Computed values

- Bi1 Na1 O3 (space group Pnma, orthorhombic): r2SCAN cell volume per atom 12.9 Å3/atom [experiment: Bi1 Na1 O3 (R-3): volume = 14.31 Å³/atom (diffraction)]